Calculated properties

La2Ni2Zn (space group Immm) was studied in DFT (r2SCAN), where its density of electronic states g(E) within roughly 0.4 eV on either side of the Fermi level equals 0.750 states/eV per atom.

Within DFT (PBEsol), Ba1 O6 Sr1 Zr2 (space group R3, #146) is found to have an E_f of -3.3 eV atom⁻¹.

BaLaRu2Ge2 (space group P4mm) was studied in DFT (r2SCAN), where its avg. Bader vol. (Ba) equals 32.0 Å3, its avg. Bader vol. (La) equals 29.0 Å3, its avg. Bader vol. (Ru) equals 19.0 Å3 and its avg. Bader vol. (Ge) equals 25.0 Å3.

Within r²SCAN+U, O6 Pu1 U2 (space group Immm, #71) is found to have an energy above the convex hull of 5 meV atom⁻¹ and a crystal density of 11.15 g cm⁻³.

Within DFT (r2SCAN), orthorhombic LaRhO3 is found to have a constant-volume specific heat capacity at 298 K of 0.346 J g⁻¹ K⁻¹.

Ni12 Ta1 Ti3 (space group P4/mmm, #123) was studied in DFT (r2SCAN), where its absorption cross section per unit volume of a small sphere in water from 400 to 700 nm equals 6.9 μm²/μm³ and its absorption cross section per unit volume of a small sphere in water from 700 to 1350 nm equals 1.6 μm²/μm³.

Niobium incorporated on the tin sublattice (Nb_Sn) in 2H-SnS2 (space group P-3m1, #164) was studied in DD-RSH-CAM, where its (+1/0) defect level above the top of the valence band equals 1.24 eV, its (+1/0) defect level below the bottom of the conduction band equals 1.46 eV, its (0/-1) defect level above the top of the valence band equals 2.41 eV and its (0/-1) defect level below the bottom of the conduction band equals 0.28 eV.

Pd3 Si2 Y2 (space group C2/m, #12) was studied in DFT (r2SCAN), where its reflectance at a wavelength of 450 nm equals 46 %, its reflectance at a wavelength of 550 nm equals 48 %, its reflectance at a wavelength of 633 nm equals 50 % and its reflectance at a wavelength of 650 nm equals 51 %.

Arsenic incorporated on the titanium sublattice (As_Ti) in O4 Sn2 Ti1 (space group P4_2/mbc, #135) (1 in 4) was studied in hybrid DFT (HSE06) (remark: doubtful: the k-mesh, or the interpolation on it, may be too coarse), where its computed largest energy gap near the Fermi level equals 0.808 eV, its total spin magnetic moment of the cell equals 0.000 μ_B and its highest spin moment of any atom equals 0.000 μ_B. As measured, undoped O4 Sn2 Ti1 (P42/mbc) has a band gap of 1.5 eV (powder, surface photovoltage spectroscopy).

At1 Cs2 O6 Rb3 (space group C2/m, #12) was studied in DFT (r2SCAN), where its Vzz(Cs) equals -15.6 ×10²¹ V/m², its η of the EFG at Cs equals 0.72, its magnitude of the Cs quadrupole coupling constant equals 1.29 MHz, its highest ν_NQR(Cs) equals 0.261 MHz, its Vzz(At) equals -0.64 ×10²¹ V/m² and its η of the EFG at At equals 0.03.

Within DFT (r2SCAN), As2 Cu1 O7 Sc1 (space group C2, #5) is found to have an elastic stiffness constant C11 of 162 GPa, an elastic stiffness constant C12 of 70.4 GPa, an elastic stiffness constant C13 of 87.1 GPa, an elastic stiffness constant C22 of 161 GPa, an elastic stiffness constant C23 of 111 GPa and an elastic stiffness constant C33 of 194 GPa.

Within hybrid DFT (HSE06), FeIr7 (space group Fm-3m) (remark: not the ground state) is found to have a spin polarization near the Fermi level of -1.94 %, an arithmetic mean of the Voigt and Reuss shear moduli of 226.3 GPa, a polycrystalline Young's modulus (Hill) of 561.0 GPa, a C11 of 587.6 GPa, a C12 of 245.2 GPa and a C44 of 272.7 GPa.

Within DFT (r2SCAN), Ga3 La1 Mg9 (space group C2/m, #12) is found to have a number of electrons in occupied 5d states per La atom of 3.0, a mean energy of the filled lanthanum 5d states measured from the Fermi level of -1.57 eV, a number of electrons in occupied 4f states per La atom of 0.1, a mean energy of the filled lanthanum 4f states measured from the Fermi level of -1.00 eV, a number of electrons in occupied 4s states per Ga atom of 1.5 and a mean energy of the filled gallium 4s states measured from the Fermi level of -6.36 eV.

The (10-13) surface of Nb3V2N6 (space group P63/mcm) was studied in DFT (r2SCAN), where its surface energy equals 2.0 J m-2.

Rb1 S4 Sr1 Ta1 (space group P2_1/m, #11) was studied in r²SCAN+rVV10, where its magnitude of the Sr quadrupole coupling constant equals 29.4 MHz, its highest ν_NQR(Sr) equals 4.81 MHz, its Vzz(Ta) equals -10.3 ×10²¹ V/m², its η of the EFG at Ta equals 0.60, its magnitude of the Ta quadrupole coupling constant equals 786 MHz and its highest ν_NQR(Ta) equals 162 MHz.

Within r²SCAN with HSE06 band edges, largely disordered RuY on amorphous ZrO2 with 7 O/nm² between them (remark: a learned potential made the glass; doubtful) is found to have an EF − Ev at the interface of 4.405 eV.